Computed values

[DFT-LDA] nickel phosphorus trisulfide [C2/m], +3% uniaxial deformation along [100]: largest atomic spin magnetic moment = 0.998 μB [measured: unstrained NiPS3 (monoclinic layered honeycomb, C2/m): ordered moment = 1.05 μB (for Ni, quoted from earlier experiment)]
[Hartree-Fock] nickel orthosilicate spinel, -0.8% (110) biaxial strain: largest atomic spin magnetic moment = 1.901 μB, ΔE vs. the undeformed cell = 1.699 meV atom⁻¹, ⟨σ_∥⟩ (tension positive) = -3.580 GPa [measured: unstrained Ni2SiO4 (Pnma): ordered moment = 2.03 μB (for Ni, 2 K, neutron powder diffraction)]